Measured properties

Th3As4 (I-43d, 28 atoms per cell) | experimental | cell volume V 691 Å³
Nd3Fe5O12 (Ia-3d, Z = 8, 293 K, diffraction) | experimental | cell volume V 2020 Å³